| compound | cell volume V, experimental |
|---|---|
| NaBeSi3O8 (Pnma, 104 atoms per cell, diffraction) | 1273 Å³, or 12.24 Å³ per atom |
| C8H2Cl2O3 (C2/c, 60 atoms per cell, 297 K, diffraction) | 799.2 Å³, or 13.32 Å³ per atom |
| C10H5ClO3 (P-1, Z = 2, 100 K, diffraction) | 419.9 Å³, or 11.05 Å³ per atom |
| PbO2 (rutile, P42/mnm, Z = 2) | 82.82 Å³, or 13.80 Å³ per atom |